Calculated properties

Within r2SCAN+rVV10, Rb2CaMgBi2 (Pccm) is found to have a calculated bandgap energy of 1.1 eV.
Within HSE06 hybrid DFT, PdTeO<sub>3</sub> (C2/m) is found to have a calculated bandgap energy of 1.8 eV.
Within vdW-DF2, Ca<sub>2</sub>NH (R-3m) (on the lattice of Sr2NH) is found to have a calculated bandgap energy of 2.3 eV.
HfSn<sub>2</sub>GeO<sub>8</sub> (Cmm2) (+3% uniaxial strain along [100], other dimensions held) was studied in DFT (PBEsol), where its calculated bandgap energy equals 1.5 eV.
Within DD-r2SCANH with spin-orbit coupling, CaSnTe<sub>2</sub> (P4/nmm) is found to have a calculated bandgap energy of 0.7 eV.
Si<sub>5</sub>O<sub>9</sub>Br<sub>2</sub> (R3m) was studied in HSE06 hybrid DFT, where its calculated bandgap energy equals 6.4 eV.
Within HSE06@PBE, wurtzite ZnS (+0.75% biaxial strain in the (0001) plane) is found to have a calculated bandgap energy of 3.5 eV. When unstrained ZnS (P63mc) is measured, the band gap is 3.87 eV.
C (Fd-3m) was studied in DFT (PBEsol), where its calculated bandgap energy equals 4.0 eV. Measurements on C (Fd-3m) find a band gap of 5.4 eV (diamond, 298 K).